Computed values

hybrid DFT (HSE06) run on H6IrLa (#205) finished: calculated smallest direct band-gap energy E_g,dir = 3.54 eV, calculated band gap in the presence of spin-orbit coupling = 3.32 eV
hybrid DFT (HSE06) run on B2BiF3O3 (#8) finished: calculated smallest direct band-gap energy E_g,dir = 5.99 eV, crystal density = 5.70 g/cc, ΔE vs. competing phases = 45 meV per atom
hybrid DFT (HSE06) run on silicon arsenide (#164) finished: calculated smallest direct band-gap energy E_g,dir = 2.10 eV [measured: SiAs (C2/m): band gap = 1.45 eV (powder, diffuse reflectance)]
hybrid DFT (HSE06) run on Mg2NbO6Sc (#146) finished: calculated smallest direct band-gap energy E_g,dir = 5.54 eV
r2SCAN+rVV10 run on CaCd2Sb2 (P-3m1) finished: calculated smallest direct band-gap energy E_g,dir = 0.64 eV
hybrid DFT (HSE06) run on calcium carbonate (#155) finished: calculated smallest direct band-gap energy E_g,dir = 7.35 eV, crystal density = 2.65 g/cc, ΔE vs. competing phases = 21 meV per atom [measured: CaCO3 (calcite, R-3c): density = 2.72 g/cm³ (from specific gravity)]
PBE0 run on strontia (#194) finished: calculated smallest direct band-gap energy E_g,dir = 5.58 eV, crystal density = 5.06 g/cc [measured: SrO (NaCl structure, Fm-3m): smallest direct gap = 5.79 eV (2 K, at X); SrO (cubic, Fm-3m): density = 5.1 g/cm³ (298 K)]
hybrid DFT (HSE06) run on CaS2Sr (#166) finished: calculated smallest direct band-gap energy E_g,dir = 4.09 eV
DFT (r2SCAN) run on Fe2Se3S (Pm) finished: calculated smallest direct band-gap energy E_g,dir = 1.27 eV
hybrid DFT (HSE06) run on Cs2Mo3O10 (#15) finished: calculated smallest direct band-gap energy E_g,dir = 5.15 eV, crystal density = 3.92 g/cc, ΔE vs. competing phases = -23 meV per atom
HSE06+D3 run on HHgO4S (#14) finished: calculated smallest direct band-gap energy E_g,dir = 4.75 eV, crystal density = 4.92 g/cc, ΔE vs. competing phases = 0 meV per atom
hybrid DFT (HSE06) run on Cs2F7Pa (#59) finished: calculated smallest direct band-gap energy E_g,dir = 6.82 eV
hybrid DFT (HSE06) run on LiNaSe (#62) finished: calculated smallest direct band-gap energy E_g,dir = 3.49 eV, crystal density = 3.09 g/cc, ΔE vs. competing phases = -7 meV per atom
hybrid DFT (HSE06) run on Br4Cs3Tl (#141) finished: calculated smallest direct band-gap energy E_g,dir = 4.90 eV
hybrid DFT (HSE06) run on KN3Si2 (#36) finished: calculated smallest direct band-gap energy E_g,dir = 5.49 eV
hybrid DFT (HSE06) run on wurtzite cadmium sulphide (#186) finished: calculated smallest direct band-gap energy E_g,dir = 2.23 eV [measured: band gap = 2.4 eV (bulk)]
hybrid DFT (HSE06) run on YInS3 (R3m) finished: calculated smallest direct band-gap energy E_g,dir = 2.02 eV
hybrid DFT (HSE06) run on CrLi2O3 (#70) finished: calculated smallest direct band-gap energy E_g,dir = 2.64 eV, crystal density = 3.81 g/cc
DFT (r2SCAN) run on CdCrO7S (#4) finished: calculated smallest direct band-gap energy E_g,dir = 2.81 eV
hybrid DFT (HSE06) run on H3Na2Pd (#65) finished: calculated smallest direct band-gap energy E_g,dir = 2.35 eV, crystal density = 2.86 g/cc, ΔE vs. competing phases = 19 meV per atom
hybrid DFT (HSE06) run on B2F2O3Pb (#157) finished: calculated smallest direct band-gap energy E_g,dir = 6.94 eV
hybrid DFT (HSE06) run on ClInLa2Te4 (#55) finished: calculated smallest direct band-gap energy E_g,dir = 0.85 eV
HSE06+D3 run on AsLiTe2 (#166) finished: calculated smallest direct band-gap energy E_g,dir = 1.67 eV, crystal density = 5.98 g/cc, ΔE vs. competing phases = 45 meV per atom
hybrid DFT (HSE06) run on Na2PdSe2 (#71) finished: calculated smallest direct band-gap energy E_g,dir = 1.84 eV
DFT (r2SCAN) run on AgF6NaTi (#163) finished: calculated smallest direct band-gap energy E_g,dir = 2.92 eV
r2SCAN+U+rVV10 run on Br4Cl2MoW (#12) finished: calculated smallest direct band-gap energy E_g,dir = 3.24 eV
r2SCAN+rVV10 run on IO2 (P21/c) finished: calculated smallest direct band-gap energy E_g,dir = 2.15 eV
hybrid DFT (HSE06) run on Cl6Cu2Sn (#148) finished: calculated smallest direct band-gap energy E_g,dir = 2.31 eV, crystal density = 3.09 g/cc, ΔE vs. competing phases = 12 meV per atom
r2SCAN+rVV10 run on lithium phosphate monobasic (#33) finished: calculated smallest direct band-gap energy E_g,dir = 6.47 eV
r2SCAN+rVV10 run on Ba2PdUO6 (I4/m) finished: calculated smallest direct band-gap energy E_g,dir = 1.11 eV
DFT (PBE) run on LiGaSiO4 (I-4) finished: calculated smallest direct band-gap energy E_g,dir = 4.65 eV
hybrid DFT (HSE06) run on Rb3KO2 (P21/m) finished: calculated smallest direct band-gap energy E_g,dir = 3.10 eV